Computed values

[DFT-HSE06] sperrylite (PtAs2): isotropic shear modulus = 104 GPa, isotropic Young's modulus = 257 GPa, isotropic Poisson's ratio = 0.233, elastic constant C11 = 350 GPa, elastic constant C12 = 65.9 GPa, elastic constant C13 = 65.9 GPa
[vdW-DF2] B2 RuAl (Pm-3m): isotropic shear modulus = 87.9 GPa, isotropic Young's modulus = 226 GPa, isotropic Poisson's ratio = 0.286, elastic constant C11 = 275 GPa, elastic constant C12 = 127 GPa, elastic constant C13 = 127 GPa; vs expt.: shear modulus = 106 GPa (polycrystal, experimental column of Table 8), Young's modulus = 267 GPa (B2), Poisson's ratio = 0.28 (polycrystal, experimental column of Table 8)
[optB88-vdW] CeRhAs (Pnma): isotropic shear modulus = 30.3 GPa, isotropic Young's modulus = 83.0 GPa, isotropic Poisson's ratio = 0.369, elastic constant C11 = 110 GPa, elastic constant C12 = 61.0 GPa, elastic constant C13 = 79.5 GPa
[r2SCAN0] CsSCN (Pnma): isotropic shear modulus = 4.96 GPa, isotropic Young's modulus = 13.3 GPa, isotropic Poisson's ratio = 0.337, elastic constant C11 = 20.2 GPa, elastic constant C12 = 7.0 GPa, elastic constant C13 = 14.6 GPa